Th3P4-type La3Te4 | r²SCAN+rVV10 | volumetric expansion from zero-point vibrations relative to the static lattice 0.31 % of volume | volume V at room temperature 32.64 Å^3/atom | theoretical density at a temperature of 300 K 6.74 g/cm³ | bulk modulus K_0 in the static approximation 56 GPa | bulk modulus at 0 K 55 GPa | bulk modulus at room temperature 52 GPa; vs lab value: volume = 31.79 Å³/atom (diffraction), bulk modulus = 50 GPa (experimental value quoted in Table 1)